DFT results

1. Ba<sub>3</sub>AlO<sub>4</sub>F [Pnma, no. 62]: r2SCAN (remark: without LO-TO splitting) ω<sub>max</sub>(Γ) 768 1/cm
2. Ca3Zn2Ga [P4/mmm], -0.5% biaxial strain in the (100) plane: r2SCAN (remark: without LO-TO splitting) ω<sub>max</sub>(Γ) 181 1/cm
3. zinc nickel fluoride Zn<sub>2</sub>NiF<sub>6</sub> [C2/m, no. 12]: r2SCAN+U (remark: has imaginary modes; without LO-TO splitting) ω<sub>max</sub>(Γ) 629 1/cm
4. intermetallic Pt<sub>7</sub>Ag [Fm-3m, no. 225]: HSE06 (remark: without LO-TO splitting) ω<sub>max</sub>(Γ) 216 1/cm
5. zinc rhodium fluoride ZnRhF<sub>6</sub> [R-3, no. 148], (0001) in-plane biaxial strain of +0.8%: r2SCAN (remark: without LO-TO splitting) ω<sub>max</sub>(Γ) 613 1/cm
6. C<sub>2</sub>N<sub>2</sub> [Pbca, no. 61], 4 GPa: rVV10 (remark: without LO-TO splitting) ω<sub>max</sub>(Γ) 2332 1/cm [expt.: C2N2 (Pbca) at ambient pressure: highest zone-centre phonon 2340 cm⁻¹ (20 K, Raman spectroscopy)]
7. bismuth vanadium oxide Bi<sub>24</sub>V<sub>2</sub>O<sub>41</sub> [P222, no. 16]: r2SCAN (remark: without LO-TO splitting) ω<sub>max</sub>(Γ) 819 1/cm
8. TlSiS3 [P-31m]: vdW-DF3-opt1 (remark: without LO-TO splitting) ω<sub>max</sub>(Γ) 516 1/cm
9. actinium oxide Ac<sub>2</sub>O<sub>3</sub> [P-3m1, no. 164]: PET-OMat-S+D3(BJ) (machine-learned potential) (remark: without LO-TO splitting) ω<sub>max</sub>(Γ) 431 1/cm
10. intermetallic Ti<sub>4</sub>CuZn [P4/mmm, no. 123]: HSE06 (remark: without LO-TO splitting) ω<sub>max</sub>(Γ) 304 1/cm
11. intermetallic CaLaPt<sub>2</sub>Zn<sub>2</sub> [P-3m1, no. 164], fixed SrLaPt<sub>2</sub>Zn<sub>2</sub> cell: HSE06 (remark: without LO-TO splitting) ω<sub>max</sub>(Γ) 184 1/cm
12. chromium vanadium tungsten oxide CrVW<sub>2</sub>O<sub>8</sub> [Cmmm, no. 65]: r2SCAN+U (remark: has imaginary modes; without LO-TO splitting) ω<sub>max</sub>(Γ) 819 1/cm